| crystal | symmetry | case | functional | remark | result | experiment |
|---|---|---|---|---|---|---|
| monoclinic NiMnSi₂ | P2₁ | - | r2SCAN | - | volume 11.3 Å³/atom | - |
| trigonal Al₅InAs₃P₃ | P3m1 | under uniaxial strain of -2.25% in the [112̄0] direction, other dimensions fixed | B3LYP | - | theoretical smallest direct gap 2.407 eV | - |
| hexagonal AgBaSb | P6̄m2 | - | r2SCAN and r2SCAN+rVV10 | - | highest polar longitudinal frequency 160 cm-1 | - |
| Fr3Sr2F7 | I4/mmm | - | r2SCAN | - | electron mass (in the ab plane) 0.41 m_e; electron mass (along c) 0.53 m_e | - |
| MgAg2SiSSe3 | Cm | - | BLYP | - | formation energy -0.61 eV/atom | - |
| ZrSb2 | Pnnm | - | r2SCAN | - | mean interband ε2 from 800 to 2500 nm 35 | - |
| Ag3GeBr2F6 | C2/m | - | r2SCAN | - | electrons per atom (filled shells, Ag 4d) 9.8; band centre from the Fermi level (filled shells, Ag 4d) -2.26 eV; electrons per atom (filled shells, Ge 4s) 0.5; band centre from the Fermi level (filled shells, Ge 4s) -8.60 eV; electrons per atom (filled shells, Ge 4p) 0.7; band centre from the Fermi level (filled shells, Ge 4p) -5.83 eV | - |
| monoclinic V₂MnS₄ | C2/m | - | r2SCAN shifted to the HSE06 gap | - | theoretical onset above band gap 0.41 eV; onset of direct absorption at 10 per μm 1.90 eV; direct absorption at 589 nm 15 per μm; efficiency of an ideal solar cell 0.5 μm thick by direct absorption 20.8 % | - |
| trigonal Sn₂TiHf₃C₂ | P3m1 | - | r2SCAN | - | band centre from the Fermi level (filled shells, Sn 5p) -3.43 eV; electrons per atom (filled shells, C 2p) 3.3; band centre from the Fermi level (filled shells, C 2p) -3.88 eV | - |
| monoclinic Nd(IO₃)₃ (neodymium iodate) | P2₁/c | oxygen-site nitrogen, Wyck. 4e, frac. coords [0.36, 0.09, 0.95] | r2SCAN with HSE06 band edges | further charges may be stable | zero phonon line (electron capture at charge 0) 2.87 eV; relaxation energy (electron capture at charge 0) 0.97 eV; mean phonon energy (electron capture at charge 0) 52 meV; lower bound on the Huang Rhys factor (electron capture at charge 0) 18.5; classical barrier to nonradiative capture (electron capture at charge 0) 0.93 eV; emission peak if radiative (electron capture at charge 0) 1.90 eV | - |
| orthorhombic Ga₂BP₃ | Cmc2₁ | +0.75% uniaxial deformation along [010] | PBEsol | - | static dielectric constant 12.4 | - |
| triclinic C₁₁H₁₀F₂O₂ | P1̄ | - | r2SCAN+rVV10 | - | elastic constant (C11) 19.4 GPa; elastic constant (C12) 10.6 GPa; elastic constant (C13) 12.0 GPa; elastic constant (C22) 19.3 GPa; elastic constant (C23) 11.7 GPa; elastic constant (C33) 14.3 GPa | - |
| monoclinic RbCuSe₂O₈ | C2/m | - | r2SCAN with spin–orbit coupling | - | valence spin splitting 0.00 meV; valence spin splitting coefficient α 0.00 eV Å; conduction spin splitting 0.00 meV; conduction spin splitting coefficient α 0.00 eV Å | - |
| Hf2WAl3 | R-3m | +3% uniaxial strain along [0001], other dimensions held | LDA (VWN) | - | density of states within about 0.2 eV of the Fermi level 0.681 states/eV per atom | - |
| LaAlS3 | Pna21 | - | HSE06 | - | theoretical band gap 3.44 eV | - |
| rock-salt ScS | Fm-3m | - | isotropic Eliashberg theory in r2SCAN | - | superconducting temperature by isotropic Eliashberg theory 8.5 K | superconducting temperature 4.8 K (by specific heat, on a polycrystal) |
| tetragonal HfSiSe (hafnium silicon selenide) | P4/nmm | - | r2SCAN with spin–orbit coupling | The undoped crystal's own electrons and holes change the coefficient by 10 μV/K or more up to 10²¹ per cm³ at 300 K, up to 10²¹ at 600 K and up to 10²¹ at 900 K, and the second set's often at heavier doping and lower temperature too. Those values, of which some even have their sign reversed, hang on the overlap, and on giving electrons and holes the same relaxation time. r2SCAN can close a real gap. HSE06 gives these bands no gap | undoped Seebeck coefficient (a, 600 K) -3 μV/K; undoped Seebeck coefficient (a, 900 K) 0 μV/K; undoped Seebeck coefficient (c, 300 K) -35 μV/K; undoped Seebeck coefficient (c, 600 K) -50 μV/K; undoped Seebeck coefficient (c, 900 K) -48 μV/K | - |
| K(110) on SrF2(110) (fluorite structure) | - | - | r2SCAN+rVV10 with HSE06 band edges | - | electron barrier 1.64 eV | - |
| orthorhombic PbAgRb₂Br₅ | Cmc2₁ | - | r2SCAN+rVV10 | - | energy above hull 5 meV/atom; cohesive energy 3.05 eV/atom; density 4.91 g/cm³; formation energy with spin-orbit coupling -1.314 eV/atom | - |
| tetragonal Ga₃AgCa | I4̄m2 | - | HSE06 | - | theoretical band gap 0.00 eV | - |
| tetragonal ZnMgLaCa | P4mm | - | r2SCAN | - | magnetisation 0.027 T; spin polarisation at Fermi level 0.0 % | - |
| orthorhombic Zr₄HfSc₃ | Pmn2₁ | - | r2SCAN | - | nearest neighbours (Hf–Zr) 3.15 Å; nearest neighbours (Zr–Zr) 3.15 Å; nearest neighbours (Sc–Zr) 3.16 Å; nearest neighbours (Sc–Sc) 3.17 Å | - |
| orthorhombic CdPtEu | Pnma | - | r2SCAN | - | states at Fermi level with spin-orbit coupling 0.85 per eV per atom | - |
| monoclinic RhSbS₄ | C2/m | - | r2SCAN+rVV10 | - | exfoliation energy 18.9 meV/Å²; exfoliation energy 69 meV/atom; layer ionisation energy 6.47 eV | - |